First-principles data

At the r2SCAN level, Y$_2$Hf$_3$N$_6$ [C2/m] shows a mean atomic volume of 13.8 Å^3/atom.

At the PBEsol level, VWN [Imma] shows a mean atomic volume of 11.1 Å^3/atom.

According to CHGNet 0.3.0 (machine-learned potential), Nb$_5$B$_6$ [Cmmm] (uniaxial [010] strain of +0.5%) has a mean atomic volume of 11.0 Å^3/atom.

According to HISS, CdIn$_4$Sb$_4$S [R3m] has a mean atomic volume of 32.7 Å^3/atom.

At the r2SCAN level, RaCdGe [P6$_3$/mmc] shows a mean atomic volume of 32.6 Å^3/atom.

According to r2SCAN+D3(BJ), C$_{20}$H$_{16}$ [P$\bar{1}$] (remark: doubtful: the cell isn't fully relaxed) has a mean atomic volume of 8.9 Å^3/atom. As measured, C20H16 (P-1) has a volume of 9.36 Å³/atom (143 K, diffraction).

At the r2SCAN level, Ca2YOsO6 [P21/c] shows a mean atomic volume of 12.8 Å^3/atom.

At the r2SCAN level, Li$_2$Cu$_4$AlSi [P4/mmm] shows a mean atomic volume of 12.0 Å^3/atom.

At the LDA level, HfNbRuZn [I4/mmm] shows a mean atomic volume of 15.9 Å^3/atom.

At the r2SCAN level, RbBiTi$_2$O$_6$ [C2/c] shows a mean atomic volume of 17.7 Å^3/atom.

At the r2SCAN level, Na4Cd3PuO8 [R-3m] shows a mean atomic volume of 13.2 Å^3/atom.

At the LDA level, tetragonal scheelite BiVO$_4$ shows a mean atomic volume of 12.3 Å^3/atom. Experiment gives BiVO4 (Pbcn) a volume of 13.46 Å³/atom (diffraction).

At the r2SCAN+U level, Ni$_2$ScGeO$_6$ [P1] shows a mean atomic volume of 10.0 Å^3/atom.

According to BLYP, Rh7Zn [Fm-3m] has a mean atomic volume of 14.8 Å^3/atom.

According to rVV10, hexagonal close-packed Mg has a mean atomic volume of 22.5 Å^3/atom. Measurements on it find a volume of 23.79 Å³/atom (diffraction).

At the PET-OMat-S (machine-learned potential) level, PbGe$_3$Se$_2$Te$_2$ [Cm] shows a mean atomic volume of 28.1 Å^3/atom.